Simulation summary

According to DFT (r2SCAN), Hf₂PtZr (space group P4/mmm, #123) has an energy above the convex hull of 74 meV/atom, a cohesive energy of 6.59 eV atom⁻¹, a total DOS at the Fermi energy of 0.79 per eV per atom, an unrenormalised electronic heat capacity coefficient of 7.48 mJ/(mol K²), a density of 13.23 g/cm^3 and an E_form (SOC) of -0.564 eV atom⁻¹. At the DFT (r2SCAN) level, As₂EuFe₂ (space group I4/mmm, #139) shows a Cv(50 K) of 44.0 J/(mol K), a Cv(100 K) of 83.0 J/(mol K), a Cv(200 K) of 110.5 J/(mol K), a Cv(298 K) of 118.0 J/(mol K), a Cv(600 K) of 123.0 J/(mol K) and a Cv(1000 K) of 124.0 J/(mol K). According to DFT (r2SCAN), MoZn₆ (space group Fm3̄m, #225) has a Cv(50 K) of 56.7 J/(mol K), a Cv(100 K) of 120.4 J/(mol K), a Cv(200 K) of 157.5 J/(mol K), a Cv(298 K) of 166.6 J/(mol K), a Cv(600 K) of 172.9 J/(mol K) and a Cv(1000 K) of 173.6 J/(mol K). At the DFT (r2SCAN) level, IrPdZnZr (space group I4̄m2, #119) shows an energy above the convex hull of 50 meV/atom, a cohesive energy of 5.33 eV atom⁻¹, a total DOS at the Fermi energy of 0.29 per eV per atom, an unrenormalised electronic heat capacity coefficient of 2.72 mJ/(mol K²), a density of 11.93 g/cm^3 and an E_form (SOC) of -0.723 eV atom⁻¹. At the DFT (r2SCAN) level, LaYAuSi3 (space group Fmmm) shows an energy above the convex hull of 8 meV/atom, a cohesive energy of 5.11 eV atom⁻¹, a total DOS at the Fermi energy of 0.31 per eV per atom, an unrenormalised electronic heat capacity coefficient of 4.38 mJ/(mol K²), a density of 6.65 g/cm^3 and an E_form (SOC) of -0.886 eV atom⁻¹. According to DFT (r2SCAN), Ir₅Ru₃ (space group Cmmm, #65) has an energy above the convex hull of 11 meV/atom, a cohesive energy of 6.85 eV atom⁻¹, a total DOS at the Fermi energy of 0.95 per eV per atom, an unrenormalised electronic heat capacity coefficient of 17.92 mJ/(mol K²), a density of 18.84 g/cm^3 and an E_form (SOC) of -0.046 eV atom⁻¹. According to DFT (r2SCAN), Na₂O₃S (space group P3̄, #147) has a S_vib at 50 K of 11.4 J/(mol K), a S_vib at 100 K of 43.2 J/(mol K), a S_vib at 200 K of 99.6 J/(mol K), a S_vib at 298 K of 142.2 J/(mol K), a S_vib at 600 K of 230.4 J/(mol K) and a S_vib at 1000 K of 302.4 J/(mol K). In experiments on it, the standard entropy is 145.9 J/(mol K) (298.15 K, evaluated compilation). At the PBEsol+DMFT level, HfNiRhZn (space group I4̄m2, #119) shows a linear specific heat coefficient γ of 3.484 mJ/(mol K²). At the DFT (r2SCAN) level, Ge₂O₇SrTi (space group C2, #5) shows a Cv(50 K) of 31 J/(mol K), a Cv(100 K) of 85 J/(mol K), a Cv(200 K) of 161 J/(mol K), a Cv(298 K) of 202 J/(mol K), a Cv(600 K) of 251 J/(mol K) and a Cv(1000 K) of 265 J/(mol K). According to DFT (r2SCAN), AlH₆K₂Na (space group Fm3̄m, #225) has a Cv(50 K) of 29 J/(mol K), a Cv(100 K) of 69 J/(mol K), a Cv(200 K) of 109 J/(mol K), a Cv(298 K) of 138 J/(mol K), a Cv(600 K) of 197 J/(mol K) and a Cv(1000 K) of 226 J/(mol K). According to PBEsol+DMFT, O₇Ru₂Sr₃ (space group I4/mmm, #139) (+2% biaxial strain in the (110) plane) has a linear specific heat coefficient γ of 55.14 mJ/(mol K²). As measured, unstrained O7Ru2Sr3 (Ccce) has a Sommerfeld coefficient of 220 mJ/(mol K²) (zero field, specific heat). At the DFT (r2SCAN) level, MgO₆Rh₂Ru (space group R3, #146) shows a Cv(50 K) of 16 J/(mol K), a Cv(100 K) of 58 J/(mol K), a Cv(200 K) of 137 J/(mol K), a Cv(298 K) of 183 J/(mol K), a Cv(600 K) of 229 J/(mol K) and a Cv(1000 K) of 242 J/(mol K). At the r2SCAN+U level, Co₁₀Ge₃O₁₆ (space group R3̄m, #166) shows a Cv(50 K) of 58 J/(mol K), a Cv(100 K) of 212 J/(mol K), a Cv(200 K) of 444 J/(mol K), a Cv(298 K) of 563 J/(mol K), a Cv(600 K) of 676 J/(mol K) and a Cv(1000 K) of 705 J/(mol K). At the PBEsol+DMFT level, Ge₂V (space group I4/mmm, #139) shows a linear specific heat coefficient γ of 3.657 mJ/(mol K²). According to PBEsol+DMFT, As₃C₂PV₄ (space group Pm, #6) has a linear specific heat coefficient γ of 18.64 mJ/(mol K²). At the PBEsol+DMFT level, Co₆Fe₂NiSc₃ (space group R3̄m, #166) shows a linear specific heat coefficient γ of 111.92 mJ/(mol K²).